DFT results

Br1 Cl1 H2 Si2 in Pm, start: r²SCAN by GW (G0W0 from r2SCAN) -> calculated bandgap 4.60 eV
NaHF2 (sodium bifluoride) in I4/mcm by hybrid DFT (HSE06) -> calculated bandgap 9.46 eV
Al1 In1 La6 N2 in Fm-3m by rSCAN -> calculated bandgap 0.00 eV
MnCoSb2 in P-3m1 by r2SCAN+rVV10 -> calculated bandgap 0.00 eV
Br3 Cl4 P2 in R3 by r2SCAN+D4 -> calculated bandgap 2.27 eV
half-Heusler YNiSb by GW (G0W0 from PBE) -> calculated bandgap 0.88 eV
LuYN2 in R-3m by DD-r2SCANH with spin-orbit coupling -> calculated bandgap 0.88 eV
F4 Hg2 Pd1 in Immm by optB86b-vdW -> calculated bandgap 1.38 eV
Be2 Cl6 Mg1 in C2 by hybrid DFT (HSE06) -> calculated bandgap 7.23 eV
Al2 As1 Ga1 P2 in I-4m2 by HSE06@PBE -> calculated bandgap 2.20 eV
Mg1 N5 Sc1 Ta2 in Cm by hybrid DFT (HSE06) -> calculated bandgap 1.74 eV
Mg1 O2 Zn1 in P-4m2, -1.6% biaxial strain parallel to (100) by DFT (PBE) -> calculated bandgap 1.89 eV; vs measured: Mg1 O2 Zn1 (alloy, P63mc): band gap 4.5 eV (film)
Ge2 Hf1 O8 Zr1 in I-4m2 by RPBE -> calculated bandgap 4.06 eV
CsNbO3 (cesium niobate) in P4mm by hybrid DFT (HSE06) -> calculated bandgap 3.03 eV
Cd2 Pb3 Se5 in C2/m by LAK -> calculated bandgap 1.00 eV
Tl (thallium) in Fm-3m by WC -> calculated bandgap 0.00 eV; vs measured: Tl (P63/mmc): band gap 0 eV (a metal, no gap)